DFT results

At the DD-RSH-CAM level, a Si-on-Mg antisite (SiMg) in ilmenite-type magnesium metasilicate shows a (2+/+) defect level above the top of the valence band of 6.76 eV, a (2+/+) defect level below the bottom of the conduction band of 3.45 eV, a (+/0) defect level above the top of the valence band of 6.88 eV, a (+/0) defect level below the bottom of the conduction band of 3.32 eV, a (0/-) defect level above the top of the valence band of 8.46 eV and a (0/-) defect level below the bottom of the conduction band of 1.75 eV.
At the r2SCAN+rVV10 with dielectric-dependent hybrid r2SCAN band edges level, AgInS2 (110) on a CuInSe2 (110) substrate, coincidence cell 2 (remark: not checked against measurements) shows a valence band offset of AgInS2 with respect to CuInSe2 of -0.77 eV and a conduction band offset of AgInS2 with respect to CuInSe2 of 0.21 eV.
At the r²SCAN level, SrBeUN3 (P21/m) shows a valence-band separation Ev1 − Ev2 within the VBM spin channel of 0.03 eV.
According to r2SCAN+rVV10 with HSE06 band edges, S substituting for Cl (SCl) in cesium hexachlorogermanate (Fm-3m) (Δμ at the growth limit of lowest defect ΔHf) has a charge-state +3 formation energy (EF at the VB maximum) of -2.25 eV, a charge-state +2 formation energy (EF at the VB maximum) of -1.10 eV, a charge-state +1 formation energy (EF at the VB maximum) of -0.32 eV, a charge-state 0 formation energy (EF at the VB maximum) of 1.45 eV and a charge-state -1 formation energy (EF at the VB maximum) of 4.13 eV.
At the r2SCAN+rVV10 level, a neutral Ti vacancy (VTi) in hexagonal barium titanium selenide (at the Ti-rich extreme) (remark: Another defect let the crystal relax to a form that is 11 meV per atom lower, so the crystal is unstable at 0 K, and these numbers are for the undistorted form) shows a formation energy E_f of 5.84 eV.
According to r²SCAN, a freestanding sheet of InSbSnTe4 (remark: doubtful) has an E_vac − E_CBM of 4.89 eV.
At the r2SCAN+rVV10 with HSE06 band edges level, a BiOI/In2Se3-tet heterobilayer shows a conduction band offset of BiOI with respect to In2Se3-tet of -0.785 eV.
At the r2SCAN+rVV10 level, SSeSi (P21/c) shows a compression modulus of 17 GPa.
According to HSE06, Cu2RuO5 (P1) has a largest local moment of 1.50 Bohr magnetons, a μ_0M_s of 0.14 T and a ferromagnetic stabilization energy relative to the lowest competing magnetic order of -66 meV per magnetic atom.
At the r2SCAN+rVV10 level, InS6Sb3 (P21/m) shows a number of 3p electrons per sulfur atom in filled states of 4.6 and a centroid of the occupied S 3p PDOS (E_VBM = 0) of -2.68 eV.
At the DD-PBE0 level, CuAlTe2 (Pm) (at 0.5 GPa) shows a theoretical E_gap of 1.40 eV. When CuAlTe2 (I-42d) at ambient pressure is measured, the band gap is 2.06 eV.
At the r2SCAN+rVV10 level, amorphous B56Ca38Al6 oxide (remark: a learned potential made the glass) shows an average Born effective charge of Al of 2.78 e, an average Born effective charge of B of 2.13 e, an average Born effective charge of Ca of 2.38 e and an average Born effective charge of O of -1.73 e.